We ran DFT (r2SCAN) on CsCl-type CaTl in No. 221 and found that its R(450 nm) is 45 %, its R(550 nm) is 65 %, its R(633 nm) is 79 % and its R(650 nm) is 80 %.
We ran DFT (r2SCAN) on Al₂₀Cr₂Y in No. 227 and found that its distance between the nearest chromium and aluminum atoms is 2.54 Å, its first-neighbor distance r(Al–Al) is 2.69 Å and its distance between the nearest yttrium and aluminum atoms is 3.11 Å.
We ran optB88-vdW on TaSe₂ (tantalum diselenide) in No. 166 ((0001) plane strained biaxially by +3%) and found that its atomic volume is 24.2 Å³/atom. In the lab, unstrained TaSe2 (P63/mmc) shows a volume of 21.75 Å³/atom (diffraction).
We ran DFT (r2SCAN) on LaPdSn₅ in No. 123 and found that its La 5d PDOS per atom integrated over occupied states is 2.3, its centre of gravity of the occupied La 5d states with respect to the Fermi energy is -3.24 eV, its La 4f PDOS per atom integrated over occupied states is 0.3, its centre of gravity of the occupied La 4f states with respect to the Fermi energy is -1.37 eV, its Pd 4d PDOS per atom integrated over occupied states is 9.3 and its centre of gravity of the occupied Pd 4d states with respect to the Fermi energy is -3.82 eV.
When Cu₂GaInS₄ in No. 121 (under 4.5 GPa) is calculated with DFT (r2SCAN), the m_e* is 0.15 m₀.
When Au₂GaInSr in No. 119 is calculated with DFT (r2SCAN), the mean net atomic charge of Sr from Bader analysis is 1.46 e, the mean net atomic charge of Au from Bader analysis is -1.09 e, the mean net atomic charge of In from Bader analysis is 0.46 e and the mean net atomic charge of Ga from Bader analysis is 0.26 e.
We ran MS-PBEl on the (100) surface of Ti2Pt in I4/mmm (6.3 Å film) and found that its calculated bandgap energy is 0.00 eV.
When AsMn₄P₃ in No. 25 is calculated with DFT (r2SCAN), the Mn 3d PDOS per atom integrated over occupied states is 5.6, the centre of gravity of the occupied Mn 3d states with respect to the Fermi energy is -3.28 eV, the As 4s PDOS per atom integrated over occupied states is 1.7, the centre of gravity of the occupied As 4s states with respect to the Fermi energy is -11.86 eV, the As 4p PDOS per atom integrated over occupied states is 3.8 and the centre of gravity of the occupied As 4p states with respect to the Fermi energy is -4.10 eV.
We ran DFT (r2SCAN) on As₂CaPd₂ in No. 139 and found that its mean net atomic charge of Ca from Bader analysis is 1.45 e, its mean net atomic charge of Pd from Bader analysis is -0.34 e and its mean net atomic charge of As from Bader analysis is -0.39 e.
When La4Zn7Ge6 in C2/m is calculated with DFT (r2SCAN), the plasma frequency ω_p is 2.29 eV, the root-mean-square Fermi velocity is 3.48 ×10⁵ m/s, the ρλ is 35.4 ×10⁻¹⁶ Ω m², the smallest principal plasma frequency is 1.77 eV, the ω_p,max is 2.67 eV and the electrical resistivity times electron mean free path (ρ·λ) for transport along the best axis is 27.7 ×10⁻¹⁶ Ω m².
We ran HSE06+D3(BJ) on Hf3SSeTe4 in P3m1 (at 2 GPa) and found that its electronic DOS in a window of about ±0.2 eV centered on the Fermi energy is 0.113 states/eV per atom.
When Cu₄Ga₂Zr₃ in No. 12 is calculated with DFT (r2SCAN), the R(450 nm) is 44 %, the R(550 nm) is 47 %, the R(633 nm) is 52 % and the R(650 nm) is 53 %.
We ran DFT (r2SCAN) on orthorhombic GaO₅ScSr₂ and found that its ε_inf is 3.65, its ionic dielectric constant ε_ion is 12.0, its refractive index (RI) is 1.91, its Δn is 0.033, its optical reflectivity at photon energies below E_g is 0.098 and its electronic polarizability α_e is 14.3 Å³ per formula unit.
When Cl₆K₄Ra in No. 63 is calculated with r2SCAN+rVV10, the calculated direct gap E_g^dir is 5.59 eV and the bandgap calculated with spin–orbit coupling (SOC) is 5.57 eV.
When MnTiTe4 in C2/m is calculated with r2SCAN+rVV10, the ΔE_f is -0.59 eV atom⁻¹.
When Pt₂S₂Y₇ in No. 44 is calculated with DFT (r2SCAN), the R(450 nm) is 35 %, the R(550 nm) is 45 %, the R(633 nm) is 46 % and the R(650 nm) is 47 %.
We ran r2SCAN+rVV10 on NpSb₂Te₆Tl₃ in No. 12 and found that its electron effective mass at 11° from [10−1] is 0.097 m₀, its electron mass parallel to the b-axis is 0.49 m₀ and its electron effective mass at 15° from [101] is 0.57 m₀.
When AmBa₂O₆Pa in No. 166 is calculated with DFT (r2SCAN), the magnitude of the Am spin magnetic moment with spin-orbit coupling is 5.12 μ_B.
We ran r2SCAN+rVV10 on substitutional Sc on the Ta site in CGaTa₂ MAX phase in No. 194 (site fraction 1/16) and found that its substitutional energy is -0.81 eV.
We ran vdW-DF3-opt1 on ZrPt2S2Se4 in P3m1 and found that its calculated bandgap energy is 0.00 eV.
We ran DFT (r2SCAN) on Hf6MoSb2 in P-62m and found that its R(450 nm) is 51 %, its R(550 nm) is 52 %, its R(633 nm) is 52 % and its R(650 nm) is 53 %.
We ran DFT (PBEsol) on CsKMg₄P₄Rb₂ in No. 107 ((100) plane strained biaxially by -1%) (remark: without LO-TO splitting) and found that its highest-frequency Γ mode without LO–TO splitting is 339 cm-1.
We ran r2SCAN+rVV10 on K₃V₅O₁₄ (potassium pentavanadate) in No. 2 and found that its ΔE_f is -2.55 eV atom⁻¹.
When substitutional F on the O site in AlNbO₈Sr₄ in No. 14 (4e site at (0.16, 0.7, 0.02), most favorable growth conditions for the defect) is calculated with r2SCAN with HSE06 band edges (remark: further charges may be stable), the energy of formation for net charge +1 with the electron chemical potential at the VBM is -2.92 eV.